Computed values

1. CuIn5Se4S4 [#111], T/K = 300: r2SCAN+rVV10 cubic forces at classical thermal displacements percent of harmonic 20, four phonon percent of heat carrying phonons scattering 19, tunnelling percent of conductivity 3
2. Ba2F5 [#72]: r²SCAN shear modulus 27.0 GPa, Young's modulus 70.7 GPa, Poisson ratio 0.31, density 5.18 g/cm³, hydrostatic bulk modulus 60.8 GPa, universal anisotropy index 0.08
3. NiAg2Zn3 [#123]: optB88-vdW formation energy -0.10 eV per atom
4. La4Ti3O12 [#148]: r²SCAN volume 12.3 Å³ per atom; vs experiment: volume = 12.33 Å³/atom (diffraction)
5. CaSbO2Cl [#11], -1% (001) biaxial strain: PBEsol+D3(BJ) volume 17.7 Å³ per atom
6. Ca3Rh8B6 [Fmmm]: r2SCAN + SOC (remark: The undoped crystal's own electrons and holes change the coefficient by 10 μV/K or more up to 10²¹ per cm³ at 300 K, up to 10²¹ at 600 K and up to 10²¹ at 900 K, and the second set's often at heavier doping and lower temperature too. Those values, of which some even have their sign reversed, hang on the overlap, and on giving electrons and holes the same relaxation time. r2SCAN can close a real gap) undoped conductivity over relaxation time (300 K) 210 ×10¹⁸ per Ω m s, undoped conductivity over relaxation time (600 K) 210 ×10¹⁸ per Ω m s, undoped conductivity over relaxation time (900 K) 210 ×10¹⁸ per Ω m s
7. BaCo(SeO3)2(101) surface [#62], top layer Co, then O, 2 O and Se: r2SCAN+U outer atoms move out from slab middle (Co) -0.93 Å
8. Pt8Ga2Ge [#12]: r²SCAN field gradient Vzz (Ga) 6.59 ×10²¹ V/m², field gradient's asymmetry (Ga) 0.30, quadrupole coupling size (Ga) 27.3 MHz, highest NQR line (Ga) 13.8 MHz, field gradient Vzz (Ge) -2.36 ×10²¹ V/m²
9. Hf3Mo2Pt [P-3m1]: r²SCAN states at Fermi level with spin-orbit coupling 0.72 per eV per atom
10. ordered WSe1.5S0.5(0001) surface [#187], top layer Se, then W, Se, Se, W, Se and S and, on the other side, top layer Se, then W, Se and S: r2SCAN+rVV10 mean surface energy 0.20 J/m², cleavage energy 25.3 meV/Å², mean tensile surface stress averaged over directions 0.0 N/m
11. Ba2SrSnS4 [#74], holes: HSE06 + SOC Seebeck coefficient at 900 K (doping 1e+18 per cm³) 755 μV/K, Seebeck coefficient at 900 K (doping 1e+19 per cm³) 556 μV/K, Seebeck coefficient at 900 K (doping 1e+20 per cm³) 358 μV/K, Seebeck coefficient at 900 K (doping 1e+21 per cm³) 162 μV/K
12. AgHg2AlS4 [#121], V_Al defect, at the chemical potential limit most favorable to the defect: r2SCAN with HSE06 band edges (remark: further charges may be stable) formation energy with Fermi level at valence band top (charge +3) -0.55 eV, formation energy with Fermi level at valence band top (charge +2) 0.27 eV, formation energy with Fermi level at valence band top (charge +1) 0.94 eV, formation energy with Fermi level at valence band top (charge 0) 1.94 eV, formation energy with Fermi level at valence band top (charge -1) 2.85 eV, formation energy with Fermi level at valence band top (charge -2) 4.23 eV
13. C9H15N5O3 [#2]: r2SCAN+rVV10 bulk modulus 18 GPa
14. FeNi5Pt8In2 [#69]: PBEsol+DMFT largest lasting moment of a d shell in the paramagnet 2.851 μB, largest instantaneous moment of a d shell 3.008 μB
15. otavite (cadmium carbonate) [#167], T/K = 300: r²SCAN cubic forces at classical thermal displacements percent of harmonic 14, four phonon percent of heat carrying phonons scattering 17, tunnelling percent of conductivity 7
16. MgHf2ZrN [#123]: r²SCAN field gradient Vzz (N) 0.87 ×10²¹ V/m², field gradient's asymmetry (N) 0.00, quadrupole coupling size (N) 0.432 MHz, highest NQR line (N) 0.324 MHz
17. Ba2Au3Ga4Sn [P-4m2]: r²SCAN nearest neighbours (Au–Ga) 2.63 Å, nearest neighbours (Ga–Sn) 2.80 Å, nearest neighbours (Ba–Ga) 3.49 Å
18. monoclinic ZrO2 [P21/c], Ga on Zr's site next to Ta on Zr's site: PBE0 binding energy (positive if they attract) (Ga_Zr(0) + Ta_Zr(+1) → Ga_Zr–Ta_Zr(+1)) 0.13 eV, binding energy (positive if they attract) (Ga_Zr(-1) + Ta_Zr(+1) → Ga_Zr–Ta_Zr(0)) 0.36 eV, binding energy (positive if they attract) (Ga_Zr(-1) + Ta_Zr(0) → Ga_Zr–Ta_Zr(-1)) 0.12 eV
19. SnMo2O8 [#163]: r2SCAN+rVV10 magnetic moment 0.00 μB per atom
20. Rb2VI5Br [#42]: r²SCAN mean field temperature 73 K, Curie Weiss temperature 73 K
21. Im-3m Na(100) on I4/mcm Hf2Si(001): r2SCAN+rVV10 work of separation 1.31 J/m², shortest distance across 3.25 Å, contact potential -1.65 eV
22. WN(0001) (P-6m2)/CdS(0001)A (P63mc) junction: r2SCAN+rVV10 (remark: this method failed a lab check: work of separation) work of separation 2.56 J/m²
23. cesium oxide (Cs2O) [#166]: HSE06 calculated layer band gap 1.42 eV
24. AuZn2 [Pnma], wavelength: 633, thickness: 10: r²SCAN least plasma energy over polarisations 6.79 eV, ratio of the second-greatest to the greatest of the three principal plasma energies 0.90, reflectance at 633 nm 72 %, plasmonic quality −ε1/ε2 at 633 nm 0.90, lightness L* 82, redness a* 7